Simulation summary

[DFT (PBEsol)] NiAs-type BiPt: Debye temperature from elastic wave velocities = 180.3 K [experiment: Debye temperature = 158 K (from the low-temperature heat capacity, on a single crystal)]
[r2SCAN with spin–orbit coupling] Nb3S5 in P1 (remark: The undoped crystal's own electrons and holes change the coefficient by 10 μV/K or more up to 10²⁰ per cm³ at 300 K, up to 10²⁰ at 600 K and up to 10²⁰ at 900 K, and the second set's often at heavier doping and lower temperature too. Those values hang on the overlap, and on giving electrons and holes the same relaxation time. r2SCAN can close a real gap. HSE06 gives these bands no gap): carrier concentration n = p in the undoped material at room temperature = 8.1e+19 per cm³, carrier concentration n = p in the undoped material at 600 K = 1.8e+20 per cm³, carrier concentration n = p in the undoped material at 900 K = 3.1e+20 per cm³
[DFT (r2SCAN)] HgNa in Pmma, at 4 GPa, started as Cmcm: lattice parameter a = 5.056 Å, unit-cell edge length b = 3.251 Å, c = 5.270 Å, density = 8.572 g/cm³, mean nearest-neighbor separation = 3.058 Å, minimum nearest-neighbour distance for Hg = 3.058 Å
[hybrid DFT (HSE06)] Ag3AsSe3 in R3c, (11-20) face, Se termination above half a layer of As and Ag, from the bulk band edges: surface IP = 5.09 eV
[r2SCAN+rVV10] BrCd2Sb3 in C2/c: Cd 4d PDOS per atom integrated over occupied states = 10, normalized first moment of the occupied Cd 4d projected density of states about the VBM = -8.47 eV, Sb 5s PDOS per atom integrated over occupied states = 1.8, normalized first moment of the occupied Sb 5s projected density of states about the VBM = -8.83 eV, Sb 5p PDOS per atom integrated over occupied states = 3.6, normalized first moment of the occupied Sb 5p projected density of states about the VBM = -2.18 eV
[DFT (r2SCAN)] InSc8Zr4 in C2/m: number of interstitial electrons per formula unit = 0.08
[DFT (r2SCAN)] Zr4W2Ga3C3 in C2/c: Drude plasma energy ħΩ_p = 2.52 eV, RMS Fermi velocity = 3.55 ×10⁵ m/s, ρ_0λ product = 29.5 ×10⁻¹⁶ Ω m², ω_p,min = 1.80 eV, maximum plasma frequency = 3.02 eV, ρλ along the most favorable axis = 21.4 ×10⁻¹⁶ Ω m²
[DFT (r2SCAN)] AgCa8Zn2 in C2/m: mean net atomic charge of Ca from Bader analysis = 1.13 e, mean net atomic charge of Ag from Bader analysis = -3.01 e, mean net atomic charge of Zn from Bader analysis = -3.01 e
[r2SCAN+rVV10] Ce3K3S8Zr in R-3m: closest Zr–S contact distance = 2.61 Å, closest Ce–S contact distance = 2.83 Å, closest K–S contact distance = 3.18 Å
[r2SCAN+rVV10] C3H5CdNO2S in P2_12_12_1: closest N–H contact distance = 1.02 Å, closest H–C contact distance = 1.09 Å, closest C–O contact distance = 1.25 Å, closest C–S contact distance = 1.83 Å, closest Cd–O contact distance = 2.25 Å
[PET-OMat-S (machine-learned potential)] Hf2ZrTiN4 in Pmmm: frequency of the lowest Γ-point optical mode (negative values denote imaginary frequencies) = 107.3 cm-1
[DFT (r2SCAN)] Cu5O12P2 in P-1: closest P–O contact distance = 1.52 Å, closest Cu–O contact distance = 1.82 Å
[DFT (r2SCAN)] CrNi4Zr in F-43m: N_4d(E_F) of Zr in states/(eV·Zr atom) = 0.46, N_3d(E_F) of Cr in states/(eV·Cr atom) = 0.62, N_3d(E_F) of Ni in states/(eV·Ni atom) = 0.60
[r2SCANh] RbLaIn2Cl6 in R3: computed minimum direct band gap = 4.641 eV
[MACE-MPA-0 (machine-learned potential)] B5Bi2As2Sb in R3m: Hill shear modulus = 47.63 GPa, modulus of elasticity (Hill average) = 124.9 GPa, second-order elastic constant C11 = 171.8 GPa, second-order elastic constant C12 = 67.32 GPa, second-order elastic constant C13 = 75.35 GPa, second-order elastic constant C33 = 219.1 GPa
[HSE12s] AgPdSc in Cmcm, +1.5% shear strain between [010] and [100]: computed VBM–CBM gap = 0.00 eV
[DFT (r2SCAN)] Y3RhIn3Ge2 in P-62m: g(E_F) = 0.25 per eV per atom
[DFT (r2SCAN)] EuMg2Si2 in I4/mmm: Re ε_r at 633 nm wavelength = 7.8, imaginary part of the dielectric function at 633 nm = 15
[r2SCAN+rVV10] C12H24MnN10O8 in P-1: computed min. direct gap = 1.85 eV
[r2SCAN+rVV10 with HSE06 band edges] interface between Cr(110) and spinel-structured MgGa2O4(001): n-type Schottky barrier height = 1.14 eV
[an optimally tuned hybrid (PBE-based)] α-YSF in P4/nmm: tuned fraction of short-range exact exchange = 30.2 %, Wannier spread Ω of the orbital used for tuning = 2.63 Å²
[DFT (r2SCAN)] BaO4Te in P2_1/c: ratio of bulk modulus to shear modulus = 1.97, longitudinal elastic wave velocity (v_l) = 4.19 km/s, shear wave velocity = 2.31 km/s, Debye-averaged speed of sound = 2.57 km/s, T_Debye = 298 K, theoretical minimum κ_L = 0.74 W/(m·K)
[DFT (r2SCAN)] TiTa2Sn in P4/mmm: N(E_F) with SOC = 0.76 per eV per atom
[r2SCAN with HSE06 band edges] Ca2Al2O5 in Ima2, Ca vacancy (remark: further charges may be stable): number of singly occupied orbitals in the -1 charge state = 1, number of singly occupied orbitals in the -2 charge state = 0.00